First-principles data

With r²SCAN with HSE06 band edges, we obtain for O on the N site in monoclinic Li₃BN₂ (Wyckoff 4e, fractional coordinates (0.49, 0.2, 0.13), defect formation energy minimized over allowed chemical potentials) a defect formation energy of the +1 charge state for E_F at the valence band edge of -1.55 eV, a defect formation energy of the 0 charge state for E_F at the valence band edge of 1.81 eV and a defect formation energy of the -1 charge state for E_F at the valence band edge of 5.49 eV.
Calculations on kyanite (Al2SiO5) (P-1) (-0.8% uniaxial strain along [100]) with PET-OMAD-S (machine-learned potential) yield a cell volume per atom of 9.2 A^3/atom. As measured, unstrained Al2SiO5 (P-1) has a volume of 9.19 Å³/atom (diffraction).
Calculations on MnSiO₃ (#14) with r²SCAN+U yield a shear elastic modulus of 48 GPa and a modulus of elasticity in tension of 121 GPa.
Calculations on the magnesium tantalum nitride MgTa₂N₄ (#63) with DFT (r2SCAN) yield an electron effective mass for density of states calculations of 1.1 m₀, an effective density of states in the conduction band at room temperature of 2.8e+19 per cm³, a splitting between the lowest and second-lowest conduction bands of 0.12 eV, a hole eff. mass of 0.50 m₀, a m_dh* of 0.47 m₀ and an effective valence band density of states (300 K) of 8.1e+18 per cm³.